Values from experiment

Experiment gives CsCdN3O6 (R3, hexagonal axes, 33 atoms per cell, diffraction) a cell volume V of 487.4 Å³.
Experiment gives Sm3WO6Cl3 (P63/m, 26 atoms per cell, single crystal, single-crystal XRD) a cell volume V of 386.7 Å³.
Experiments find that NbSn2 (Fddd, 48 atoms per cell, diffraction) has a cell volume V of 1062 Å³.
Experiment gives Cu2GeSe3 (Imm2, 12 atoms per cell, polycrystal, powder XRD) a cell volume V of 257.6 Å³.